r²SCAN+rVV10 predicts that orthorhombic SnO (tin(II) oxide) in Pca2$_1$ has an atomic volume of 19.0 Å³/atom. Experiment gives SnO (P4/nmm) a volume of 17.48 Å³/atom (diffraction).